DFT results

With PBE, we obtain for In2Tl2IClBr2 in P4mm, tetragonal a calculated smallest valence-to-conduction band gap at the same k-point of 1.537 eV.
With r2SCAN, we obtain for CuCaP in P6_3/mmc, hexagonal a shear modulus of 57 GPa and a tensile modulus of 139 GPa.
With r2SCAN+U, we obtain for Ta2MnO6 in P-31m, trigonal a mass density of 7.82 g/cm3. Experimentally, Ta2MnO6 (tantalite, Pbcn) has a density of 8.1 g/cm³.
Calculations on AlCu7 in Fm-3m, cubic with r2SCAN yield a mass density of 8.32 g/cm3, an E_compound − E_competing phases of 9 meV/atom, an atomisation energy per atom of 3.95 eV/atom and a total DOS at the Fermi energy of 0.25 per eV per atom.
With revPBE+D3(BJ), we obtain for a sheet of BiSb5Se3Te6 in Cm, monoclinic (2 layers) a calculated bandgap energy of 0.4 eV.
Calculations on AuNbTi2 in Fm-3m, cubic with r2SCAN yield a mass density of 9.68 g/cm3, an atomisation energy per atom of 5.04 eV/atom and a total DOS at the Fermi energy of 0.48 per eV per atom.
Calculations on half-Heusler BiNiY with r2SCAN yield a mass density of 8.83 g/cm3, an E_compound − E_competing phases of -3 meV/atom and an atomisation energy per atom of 4.44 eV/atom.
With HSE06, we obtain for NbLiTeS in R3m, rhombohedral a calculated bandgap energy of 0.9 eV.
Calculations on GdAgRb2Cl6 in Fm-3m, cubic with r2SCAN+rVV10 yield a ΔE_f of -2.1 eV/atom.
With PBE, we obtain for BaSnO2Se in P4/mmm a total density of states (TDOS) at E_F of 0.215 states/eV per atom, a G_H of 46.27 GPa, a Young's modulus E in the Hill approximation of 115.3 GPa, a C11 of 158.2 GPa, a C12 of 82.38 GPa and a C13 of 21.41 GPa.
Calculations on Sr2NBr in R-3m with r2SCAN yield a mass density of 4.56 g/cm3, an E_compound − E_competing phases of -110 meV/atom and an atomisation energy per atom of 3.95 eV/atom.
Calculations on HfSiSe in P4/nmm, tetragonal with r2SCAN+D4 yield a ΔE_f of -1.1 eV/atom.
Calculations on VHfO4 in P2_1/c, monoclinic with PBE (remark: doubtful) yield a DOS within ~0.4 eV of E_F of 0.423 states/eV per atom and a spin polarisation in the vicinity of the Fermi level of 99.22 %.
Calculations on Ir3LuB2 in P6/mmm, hexagonal with r2SCAN yield a shear modulus of 136 GPa and a tensile modulus of 348 GPa.
With HSE06, we obtain for ZnSc2Ga2O7 in R3m a bulk modulus K at the HSE06 level of 192 GPa, a shear modulus (HSE06) of 79 GPa and an E (HSE06) of 209 GPa.
With HSE06, we obtain for HfICl in C2/m, monoclinic a calculated bandgap energy of 1.3 eV.
Calculations on NaSbP2S6 in Pc, monoclinic with r2SCAN yield a volume of 23 Å³ per atom.
Calculations on Tc2Sr3O7 in I4/mmm, tetragonal with r2SCAN linear response, mean field yield a mean-field Néel temperature T_N from linear-response theory of 1117 K.
Calculations on Ir3Te2Se6 in R-3, rhombohedral with PBEsol yield a calculated bandgap energy of 0.0 eV.
With anisotropic Eliashberg theory in PBEsol, we obtain for PtMg2Li in Fm-3m, cubic a superconducting transition temperature from anisotropic Eliashberg theory of 0.0 K.
With HSE06, we obtain for Cd2Ba3As4 in C2/m, monoclinic a calculated bandgap energy of 0.0 eV.
Calculations on Nb2TaN3 in Cm, monoclinic with PBE0+D3(BJ) yield a calculated smallest valence-to-conduction band gap at the same k-point of 1.685 eV.
Calculations on BaMg2Ag4Si2 in P4/mmm with phonons alone in r2SCAN, at 300 K yield a mean free path of conduction electrons at room temperature with the r2SCAN meta-GGA of 12.8 nm.
Calculations on AlTa in P-3m1, trigonal with PBEsol yield a mass density of 10.19 g/cm3, an avg. NN distance r_NN of 2.812 Å, a unit-cell parameter a of 2.899 Å, a c of 9.311 Å and a mean distance between the tantalum site and the 12 closest atoms of 2.911 Å.
With r2SCAN, we obtain for Al5Ba4Ge3 in P-6m2, hexagonal a volume of 29 Å³ per atom.
With r2SCAN+rVV10, we obtain for Sr2K3As3 in I4cm, tetragonal a ΔE_f of -0.9 eV/atom.
Calculations on In4CsSbAs in I-4m2, tetragonal with r2SCAN yield a mass density of 5.19 g/cm3, an E_compound − E_competing phases of 81 meV/atom and a total DOS at the Fermi energy of 0.35 per eV per atom.
With MS2, we obtain for Au in Fm-3m, cubic (at 6 GPa) a volume of 16 Å³ per atom. Experiment gives Au (Fm-3m) at ambient pressure a volume of 16.88 Å³/atom (293 K, diffraction).
Calculations on a sheet of CdPb3O4 in P4mm (1 layer) with PET-MAD-S 1.6+D3(BJ) (machine-learned potential) yield an energy of cleavage of 0.4 J/m2.
With r2SCAN+rVV10, we obtain for TiHgO3 in R-3c, rhombohedral a mass density of 8.70 g/cm3, an E_compound − E_competing phases of 51 meV/atom and an atomisation energy per atom of 5.00 eV/atom.
Calculations on orthorhombic CaCl2 in Pnnm, orthorhombic with PBEsol yield an elastic-constant Debye temperature T_D of 256.0 K.
With r2SCAN, we obtain for EuRe2 in P63/mmc a mass density of 15.32 g/cm3, an E_compound − E_competing phases of 200 meV/atom, an atomisation energy per atom of 5.55 eV/atom and a total DOS at the Fermi energy of 1.07 per eV per atom.